{"formula": "Ge3NO4F3", "sg": "R3", "xc": "r2SCAN+rVV10", "cell volume per atom [Å³/atom]": 15.6}
{"formula": "rhombohedral Ge₂Si₇C", "sg": "R3m", "xc": "PET-OMat-S (machine-learned potential)", "cell volume per atom [Å³/atom]": 18.9}
{"formula": "tetragonal SiO₂", "sg": "I4̄2d", "xc": "r2SCAN+D3(BJ)", "cell volume per atom [Å³/atom]": 14.5, "expt.": "SiO2 (P3121): volume 12.58 Å³/atom (diffraction)"}
{"formula": "hexagonal PtIr₂Cu₃", "sg": "P6̄m2", "xc": "r2SCAN-L", "cell volume per atom [Å³/atom]": 13.7}
{"formula": "cubic SrTiO3", "sg": "Pm-3m", "xc": "HSE06 hybrid DFT", "cell volume per atom [Å³/atom]": 11.8, "expt.": "volume 11.85 Å³/atom (diffraction)"}
{"formula": "cubic YAg₃Pd₄O₁₂", "sg": "Im3̄", "xc": "r2SCAN meta-GGA", "cell volume per atom [Å³/atom]": 11.3}
{"formula": "orthorhombic Gd₂Pt₃InGa₄", "sg": "Cmc2₁", "xc": "r2SCAN meta-GGA", "cell volume per atom [Å³/atom]": 18.8}
{"formula": "tetragonal TiMo₂B₂", "sg": "P4/mbm", "xc": "r2SCAN meta-GGA", "cell volume per atom [Å³/atom]": 11.2}
{"formula": "tetragonal Cu₂ZnSnS₄", "sg": "I4̄2m", "xc": "r2SCAN meta-GGA", "cell volume per atom [Å³/atom]": 19.8, "expt.": "Cu2ZnSnS4 (I-4): volume 20.02 Å³/atom (293 K, diffraction)"}
{"formula": "orthorhombic Sr₄AuZn₃", "sg": "Pmm2", "case": "-3% biaxial strain parallel to (001)", "xc": "HSE06 hybrid DFT", "cell volume per atom [Å³/atom]": 31.3}
{"formula": "CsCl-type RhAl", "case": "+0.75% biaxial strain parallel to (001)", "xc": "r2SCAN meta-GGA", "cell volume per atom [Å³/atom]": 13.3}
{"formula": "Lu2Mn3O6", "sg": "P-1", "xc": "r2SCAN meta-GGA", "cell volume per atom [Å³/atom]": 13.0}